{"formula": "ordered Na0.75Li0.25I", "sg": "Pm-3m, no. 221", "xc": "rSCAN", "average volume per atom [A^3/atom]": 32.4}
{"formula": "Al3As2P", "sg": "I-4m2, no. 119", "xc": "PET-OMat-S (machine-learned potential)", "single-crystal elastic constant C44 [GPa]": 53.36, "Hill-averaged Poisson ratio": 0.258, "empirical-model Hv [GPa]": 6.283, "polycrystalline longitudinal sound velocity [km s⁻¹]": 6.307, "speed of sound (shear waves, polycrystal) [km s⁻¹]": 3.604, "elastic Debye temperature θ_D [K]": 421.6}
{"formula": "Li2ZnIn", "sg": "F-43m", "xc": "r2SCAN+rVV10", "minimum ħω_p over polarizations [eV]": 7.14, "fraction of incident solar radiation absorbed by a flat surface [%]": 29, "−ε′/ε″ (555 nm)": 0.00, "R(555 nm) [%]": 9, "T_vis (daylight, 10 nm thick film) [%]": 78, "reflectivity difference ΔR between polarisations at λ = 555 nm [points]": 0}
{"formula": "BCNbV", "sg": "R3m, no. 160", "xc": "PBE", "enthalpy of formation [eV per atom]": -0.49}
{"formula": "Ge3Y5", "sg": "P6_3/mcm, no. 193", "xc": "PBEsol", "charge-current spin polarization P_j (majority spin positive) [%]": 0.0}
{"formula": "MoIn5Se2", "sg": "P-3m1", "xc": "r2SCAN+rVV10", "magnetic moment per atom [Bohr magnetons per atom]": 0.00}
{"formula": "Ag5PdSn2", "sg": "Pmm2, no. 25", "xc": "PET-OMat-S (machine-learned potential)", "average volume per atom [A^3/atom]": 18.8}
{"formula": "rock salt yttrium arsenide", "case": "-4.5% (001) biaxial strain, out-of-plane dimension fixed", "xc": "PBEsol", "mean nearest-neighbour (NN) spacing [Å]": 2.745, "shortest Y–neighbor distance in the first coordination shell [Å]": 2.745, "maximum distance from Y to its first-shell neighbors [Å]": 2.874}
{"formula": "InSbTe3", "case": "sheet, two layers, turned 180°, Te over a deeper Te", "xc": "PBE+D3(BJ)", "bilayer E_bind per unit area [J m-2]": 0.418}
{"formula": "strontium sulfate", "sg": "Pmn2_1, no. 31", "xc": "HSE06", "calculated min. direct gap [eV]": 8.01}
{"formula": "Ba2NiO5Ti", "sg": "P4/mmm, no. 123", "case": "spin polarisation off", "xc": "r2SCAN+rVV10", "average volume per atom [A^3/atom]": 13.3}
{"formula": "AlAsIn2Sb2", "sg": "I-4m2, no. 119", "xc": "PET-OMat-S (machine-learned potential)", "average volume per atom [A^3/atom]": 32.0}
{"formula": "In", "sg": "I4/mmm", "case": "at 1.5 GPa", "experiment": "In (face-centered tetragonal, I4/mmm) at ambient pressure: resistivity = 8.8 μΩ cm (295 K)", "xc": "r2SCAN", "remark": "doubtful", "electrical resistivity at 300 K [μΩ cm]": 8.9}
{"formula": "zinc blende aluminium phosphide", "sg": "F-43m, no. 216", "case": "under uniaxial strain of +3.6% in the [110] direction, other dimensions fixed", "xc": "PET-OMat-S+D3(BJ) (machine-learned potential)", "lowest zone-center optical phonon frequency (negative if imaginary) [cm⁻¹]": 418.3}
{"formula": "rock-salt ZrC", "sg": "Fm-3m", "case": "+0.75% biaxial strain in the (001) plane", "experiment": "unstrained ZrC (Fm-3m): volume = 12.98 Å³/atom (298 K, diffraction)", "xc": "PBEsol", "average volume per atom [A^3/atom]": 12.9}
{"formula": "SiSb", "sg": "P63/mmc", "xc": "r2SCAN", "magnetic moment per atom [Bohr magnetons per atom]": 0.00}
{"formula": "half-Heusler CoSbV", "xc": "r2SCAN", "enthalpy of formation [eV per atom]": -0.18}
{"formula": "manganese orthogermanate", "sg": "Fd-3m, no. 227", "xc": "r2SCAN", "calculated band-gap energy [eV]": 0.98}
{"formula": "A15 Cr3Ge", "xc": "PBE", "shear modulus [GPa]": 132.8, "E [GPa]": 334}
{"formula": "CrISe", "sg": "P6_3mc, no. 186", "xc": "r2SCAN+rVV10", "remark": "the magnetic order is undecided", "magnetic moment per atom [Bohr magnetons per atom]": 1.00}
{"formula": "Ir2Mg", "sg": "P6_3/mmc, no. 194", "xc": "linear response in PBEsol", "electron-phonon mass enhancement parameter λ": 0.57}
{"formula": "tin monoselenide", "sg": "Ama2, no. 40", "experiment": "SnSe (Fm-3m): volume = 27.27 Å³/atom (diffraction)", "xc": "r2SCAN", "average volume per atom [A^3/atom]": 28.4}
{"formula": "paratellurite (tellurium dioxide)", "experiment": "smallest direct gap = 3.79 eV (alpha-TeO2 (paratellurite), powder, diffuse reflectance spectroscopy)", "xc": "HSE06", "calculated min. direct gap [eV]": 4.21}
{"formula": "WRe", "sg": "Pm-3m", "xc": "r2SCAN", "enthalpy of formation [eV per atom]": 0.07}
{"formula": "Sr3VHO4", "sg": "Pmmm", "xc": "r2SCAN", "enthalpy of formation [eV per atom]": -2.60}
{"formula": "ordered Mg0.75Zn0.25O", "sg": "I4/mmm, no. 139", "xc": "r2SCAN", "calculated band-gap energy [eV]": 3.28}
{"formula": "Ge2MgO6Zn", "sg": "R3, no. 146", "case": "-0.8% strain applied along the [0001] axis", "xc": "PBE", "calculated min. direct gap [eV]": 3.113}
{"formula": "MnO7P2", "sg": "P2_1, no. 4", "xc": "r2SCAN", "magnetic moment per atom [Bohr magnetons per atom]": 0.00}
{"formula": "IrMn2Rh", "sg": "I4/mmm, no. 139", "xc": "PBE", "density [g cm⁻³]": 12.60, "E_hull (compound itself excluded from the hull) [meV/atom]": -2, "cohesive energy E_c [eV per atom]": 5.51, "electronic density of states at the Fermi level N(E_F) [per eV per atom]": 0.51}
{"formula": "Rb3CrO3", "sg": "P63/mcm", "xc": "r2SCAN", "density [g cm⁻³]": 2.29, "cohesive energy E_c [eV per atom]": 3.69}
{"formula": "KMnS2", "sg": "C2/c, no. 15", "xc": "r2SCAN", "density [g cm⁻³]": 2.44, "E_hull (compound itself excluded from the hull) [meV/atom]": 41, "cohesive energy E_c [eV per atom]": 3.63}
{"formula": "ErP2", "sg": "P6/mmm", "xc": "MACE-MPA-0 (machine-learned potential)", "lowest zone-center optical phonon frequency (negative if imaginary) [cm⁻¹]": 112.0}